Calculated properties

- LiLaGe(11-20) (P63mc): DFT-r2SCAN work function 2.8 eV
- BaMo6S8 (R-3), (10-11) surface, ending in Ba over S: DFT-r2SCAN work function 2.2 eV
- koutekite (Cu5As2), (010) surface plane, outermost layer Cu, subsurface As: DFT-r2SCAN work function 4.9 eV
- Mg3La4Ge (P4/mmm), (110) surface, 8.3 Å film: DFT-HSE06 work function 3.2 eV
- Ba8As5Se(101) (I-4), outermost layer half a plane of As, subsurface Ba and Se: r2SCAN+rVV10 work function 3.1 eV
- NiTe2 (Fd-3m), (100) surface, no spin: r2SCAN+rVV10 work function 4.9 eV; vs observed: NiTe2 (P-3m1): work function = 4.5 eV (single crystal, (0001) face, 300 K, low-energy cutoff in two-photon photoemission)
- KSrN4(210) (I41/amd): r2SCAN+rVV10 work function 1.8 eV
- LaTiN2(001) (P4/nmm): DFT-r2SCAN work function 3.1 eV
- Fe5Co4Ge(310) (C2/m): DFT-r2SCAN work function 4.4 eV